Simulation summary

Na2HgO2 (#139) by r2SCAN meta-GGA -> volume 15.2 Å³ per atom [lab value: volume 15.49 Å³/atom (diffraction)]
YOCl (R-3m) by r²SCAN+rVV10 -> volume 19.2 Å³ per atom [lab value: YOCl (P4/nmm): volume 16.75 Å³/atom (diffraction)]
Pd2BC2 (#139) by DFT (PBEsol) -> volume 10.2 Å³ per atom
AlB2-type YB2 (P6/mmm), at 3 GPa by DFT (PBEsol) -> volume 11.6 Å³ per atom [lab value: YB2 (P6/mmm) at ambient pressure: volume 12.12 Å³/atom (diffraction)]
ScNb4GaSi3 (#2) by r2SCAN meta-GGA -> volume 16.5 Å³ per atom
KInSn2 (P212121) by r2SCAN meta-GGA -> volume 32.1 Å³ per atom
B1 ScAs, at 8 GPa by MACE-MPA-0 (machine-learned potential) -> volume 19.1 Å³ per atom [lab value: ScAs (Fm-3m) at ambient pressure: volume 20.39 Å³/atom (diffraction)]
BeV2O6 (#5) by r2SCAN meta-GGA -> volume 13.9 Å³ per atom
NaCaN (#216) by r2SCAN meta-GGA -> volume 16.2 Å³ per atom
CaMnCoGe2 (#123) by r2SCAN meta-GGA -> volume 17.3 Å³ per atom
rutile-type RuO2, (001) in-plane biaxial strain of +3% by GFN1-xTB (tight binding) -> volume 10.9 Å³ per atom [lab value: unstrained RuO2 (P42/mnm): volume 10.45 Å³/atom (diffraction)]
Zn2I3Cl (#17) by r²SCAN+rVV10 -> volume 33.6 Å³ per atom